- TaMoNi14 (space group P4/mmm): r2SCAN field gradient Vzz (Ta) -1.73 ×10²¹ V/m², field gradient's asymmetry (Ta) 0.00, quadrupole coupling size (Ta) 132 MHz, highest NQR line (Ta) 28.3 MHz, field gradient Vzz (Mo) 1.31 ×10²¹ V/m², field gradient's asymmetry (Mo) 0.00
- TaPdGa (space group I4mm, No. 107): r2SCAN field gradient Vzz (Ta) 12.0 ×10²¹ V/m², field gradient's asymmetry (Ta) 0.00, quadrupole coupling size (Ta) 923 MHz, highest NQR line (Ta) 198 MHz, field gradient Vzz (Pd) -0.66 ×10²¹ V/m², field gradient's asymmetry (Pd) 0.00
- Ta$_6$Mo$_2$Rh (space group C2/m, No. 12): r2SCAN field gradient Vzz (Mo) -4.76 ×10²¹ V/m², field gradient's asymmetry (Mo) 0.21, quadrupole coupling size (Mo) 2.53 MHz, highest NQR line (Mo) 0.754 MHz, field gradient Vzz (Rh) 3.48 ×10²¹ V/m², field gradient's asymmetry (Rh) 0.20
- SrPbCdO2Cl2 (space group Cm): r2SCAN field gradient Vzz (Sr) 7.74 ×10²¹ V/m², field gradient's asymmetry (Sr) 0.15, quadrupole coupling size (Sr) 57.1 MHz, highest NQR line (Sr) 9.50 MHz, field gradient Vzz (Pb) 30.9 ×10²¹ V/m², field gradient's asymmetry (Pb) 0.97
- Hf$_2$RuIr (space group Cmcm, No. 63): r2SCAN field gradient Vzz (Ru) 4.39 ×10²¹ V/m², field gradient's asymmetry (Ru) 0.48, quadrupole coupling size (Ru) 48.8 MHz, highest NQR line (Ru) 14.1 MHz
- VP$_2$O$_7$ (space group P$\bar{1}$, No. 2): r2SCAN+U field gradient Vzz (V) 8.19 ×10²¹ V/m², field gradient's asymmetry (V) 0.26, quadrupole coupling size (V) 10.3 MHz, highest NQR line (V) 2.19 MHz
- V2CSe (space group P63/mmc): r2SCAN field gradient Vzz (V) 2.25 ×10²¹ V/m², field gradient's asymmetry (V) 0.00, quadrupole coupling size (V) 2.83 MHz, highest NQR line (V) 0.606 MHz, field gradient Vzz (C) 0.38 ×10²¹ V/m², field gradient's asymmetry (C) 0.00
- strontium tin oxide (space group Imma, No. 74): r2SCAN field gradient Vzz (Sr) -4.24 ×10²¹ V/m², field gradient's asymmetry (Sr) 0.47, quadrupole coupling size (Sr) 31.2 MHz, highest NQR line (Sr) 5.11 MHz, field gradient Vzz (Sn) 0.92 ×10²¹ V/m², field gradient's asymmetry (Sn) 0.67; vs measured: SrSnO3 (Pnma): field gradient asymmetry = 0.73 (for Sr, by nuclear magnetic resonance), quadrupole coupling = 31.6 MHz (for Sr, for ⁸⁷Sr, by nuclear magnetic resonance)
- ScZrN (space group P3m1, No. 156): r2SCAN field gradient Vzz (Sc) -1.00 ×10²¹ V/m², field gradient's asymmetry (Sc) 0.00, quadrupole coupling size (Sc) 5.31 MHz, highest NQR line (Sc) 1.14 MHz, field gradient Vzz (Zr) 3.56 ×10²¹ V/m², field gradient's asymmetry (Zr) 0.00
- CuGe2As3 (space group Cc): r2SCAN field gradient Vzz (Cu) 1.54 ×10²¹ V/m², field gradient's asymmetry (Cu) 0.91, quadrupole coupling size (Cu) 8.19 MHz, highest NQR line (Cu) 4.62 MHz
- Ba$_8$NiAu$_3$ (space group C222, No. 21): r2SCAN field gradient Vzz (Ni) -0.63 ×10²¹ V/m², field gradient's asymmetry (Ni) 0.04, quadrupole coupling size (Ni) 2.49 MHz, highest NQR line (Ni) 1.24 MHz
- Ca$_5$Zn$_2$Sn$_5$ (space group Immm, No. 71): r2SCAN field gradient Vzz (Zn) 2.63 ×10²¹ V/m², field gradient's asymmetry (Zn) 0.07, quadrupole coupling size (Zn) 7.77 MHz, highest NQR line (Zn) 2.33 MHz
- RuTa$_3$S$_6$ (space group P6$_3$22, No. 182): r2SCAN field gradient Vzz (Ru) 3.47 ×10²¹ V/m², field gradient's asymmetry (Ru) 0.00, quadrupole coupling size (Ru) 38.6 MHz, highest NQR line (Ru) 11.6 MHz, field gradient Vzz (S) 4.94 ×10²¹ V/m², field gradient's asymmetry (S) 0.14
- Ta$_3$Mo$_2$Pt (space group P4/mmm, No. 123): r2SCAN field gradient Vzz (Mo) 3.10 ×10²¹ V/m², field gradient's asymmetry (Mo) 0.00, quadrupole coupling size (Mo) 1.65 MHz, highest NQR line (Mo) 0.494 MHz
- Cs$_4$PaNp$_3$S$_{12}$ (space group Im$\bar{3}$m, No. 229): r2SCAN+rVV10 field gradient Vzz (Cs) 0.30 ×10²¹ V/m², field gradient's asymmetry (Cs) 0.30, quadrupole coupling size (Cs) 0.025 MHz, highest NQR line (Cs) 0.005 MHz
- TlNiRhCl$_6$ (space group P312, No. 149): r2SCAN+U+rVV10 field gradient Vzz (Tl) -9.86 ×10²¹ V/m², field gradient's asymmetry (Tl) 0.00, field gradient Vzz (Ni) 0.57 ×10²¹ V/m², field gradient's asymmetry (Ni) 0.00, quadrupole coupling size (Ni) 2.24 MHz, highest NQR line (Ni) 1.12 MHz